{"compound": "RbCeSn2Br8", "space_group": "P-1", "method": "r²SCAN+U shifted to the HSE06 gap", "absorption threshold for vertical transitions at α = 1 μm⁻¹ [eV]": 4.38, "calculated absorption onset energy minus bandgap [eV]": 0.71, "absorption threshold for vertical transitions at α = 10 μm⁻¹ [eV]": 5.19, "direct-transition absorption coefficient α(589 nm) [per μm]": 0.00, "ideal solar cell efficiency for a 0.5 μm thick absorber with direct absorption only [%]": 0.0}
{"compound": "MnIn2GaO6", "space_group": "#1", "method": "r²SCAN+U shifted to the HSE06 gap", "absorption threshold for vertical transitions at α = 1 μm⁻¹ [eV]": 2.89, "calculated absorption onset energy minus bandgap [eV]": 0.00, "absorption threshold for vertical transitions at α = 10 μm⁻¹ [eV]": 4.17, "direct-transition absorption coefficient α(589 nm) [per μm]": 0.00, "ideal solar cell efficiency for a 0.5 μm thick absorber with direct absorption only [%]": 4.4}
{"compound": "Bi2SbTe", "space_group": "#166", "method": "PBEsol with spin–orbit coupling", "free-carrier plasma frequency [eV]": 6.9, "⟨v_F²⟩^(1/2) [×10⁶ m/s]": 1.10, "spin-summed density of states at the Fermi energy [per eV per atom]": 0.49, "λ": 0.74, "transport EPC parameter": 0.86, "λtr-weighted median phonon energy [meV]": 8.9}
{"compound": "B2PSb", "space_group": "#160", "system": "-1% uniaxial strain along [11-20]", "method": "SevenNet-l3i5+D3(BJ) (machine-learned potential)", "min. optical phonon freq. at Γ (imag. as negative) [cm^-1]": 78.69}
{"compound": "Ni3Ge", "space_group": "#139", "method": "r²SCAN", "calculated energy gap [eV]": 0.00}
{"compound": "chalcopyrite CuBS2", "method": "r²SCAN", "specific heat c at room temperature [J g⁻¹ K⁻¹]": 0.572}
{"compound": "InO (indium monoxide)", "space_group": "#139", "system": "electron self-trapping", "method": "r²SCAN", "remark": "no self-trapped carrier was found", "trapping energy E_trap [eV]": 0.00}
{"compound": "GeTe2 (germanium ditelluride)", "space_group": "#43", "system": "+3% biaxial strain in the (001) plane, other dimensions held", "method": "HSE06", "calculated direct band gap [eV]": 1.536}
{"compound": "In2SiO3", "space_group": "#36", "method": "r²SCAN", "heat of formation [eV/atom]": -2.01}
{"compound": "URu2Si2", "space_group": "#139", "method": "r²SCAN", "mean atomic volume [Å^3/atom]": 16.6, "experiment": "volume 16.37 Å³/atom (diffraction)"}
{"compound": "Li3Sb (lithium antimonide)", "space_group": "#225", "system": "no spin", "method": "r²SCAN+rVV10", "mean atomic volume [Å^3/atom]": 17.4, "experiment": "Li3Sb (Fm-3m): volume 17.75 Å³/atom (diffraction)"}
{"compound": "AlIn3O6", "space_group": "R3", "method": "LDA", "conduction-band effective mass [m_0]": 0.21}
{"compound": "Sb2AlAs3", "space_group": "#164", "method": "PET-MAD-S 1.6 (machine-learned potential)", "G_VRH [GPa]": 39.15, "Young's modulus E in the Hill approximation [GPa]": 98.91, "elastic constant C11 [GPa]": 117.8, "elastic constant C12 [GPa]": 40.52, "elastic constant C13 [GPa]": 49.57, "elastic constant C33 [GPa]": 111.3}
{"compound": "Mg9InSn2", "space_group": "#123", "system": "Sn_i^{0}, 24-atom cell", "method": "AM05", "remark": "doubtful", "average DOS within approximately ±0.4 eV of the Fermi level [states/eV per atom]": 0.368}
{"compound": "CdHgZn2Te4", "space_group": "I-4", "method": "r²SCAN", "conduction-band effective mass [m_0]": 0.07}
{"compound": "MgS (magnesium sulfide)", "space_group": "#160", "system": "F_S, site 3a at 0 0 0.53", "method": "DD-RSH-CAM", "E(+/0) - E_VBM [eV]": 4.43, "E_CBM - E(+/0) [eV]": 1.17, "E(0/-) - E_VBM [eV]": 4.66, "E_CBM - E(0/-) [eV]": 0.94}
{"compound": "Cs2SrYbSb2", "space_group": "#115", "method": "r²SCAN+rVV10", "hull distance [meV per atom]": 18, "cohesive energy Ec [eV/atom]": 2.85, "crystal density [g/cm³]": 4.80, "formation energy with SOC [eV/atom]": -0.949}
{"compound": "Ba2AgO3", "space_group": "#71", "method": "r²SCAN", "modulus of rigidity [GPa]": 37, "Young's modulus [GPa]": 98}
{"compound": "ScVC2", "space_group": "#194", "method": "r²SCAN", "R at λ = 450 nm [%]": 37, "R at λ = 550 nm [%]": 37, "R at λ = 633 nm [%]": 41, "R at λ = 650 nm [%]": 42}
{"compound": "PbCd4S3Se2", "space_group": "#160", "method": "PET-OMAD-S (machine-learned potential)", "remark": "without LO-TO splitting", "highest optical phonon frequency at Γ [cm^-1]": 276}
{"compound": "RbSnIO6", "space_group": "#182", "method": "r²SCAN", "remark": "signs depend on the cell's orientation", "lattice contribution to the linear electro-optic coefficient r41 [pm/V]": 0.07}
{"compound": "TlAsS2", "space_group": "#9", "method": "r²SCAN", "bulk modulus K [GPa]": 19}
{"compound": "Sr3Ca5Mn7TiO24", "space_group": "Cm", "method": "r²SCAN+U", "valence-band effective DOS at room temperature [cm⁻³]": 4.1e+19, "separation of the two highest valence bands in the VBM spin channel [eV]": 0.05, "energy separation between the spin-up and spin-down valence-band maxima [eV]": 0.04}
{"compound": "RbLaCdS3", "space_group": "Cmcm", "method": "r²SCAN with spin–orbit coupling", "valence-band spin splitting Δv [meV]": 0.00, "valence-band linear Rashba/Dresselhaus spin-splitting coefficient [eV Å]": 0.00, "SOC-induced conduction-band spin splitting [meV]": 0.00, "coefficient α of the linear-in-k spin splitting in the conduction band [eV Å]": 0.00}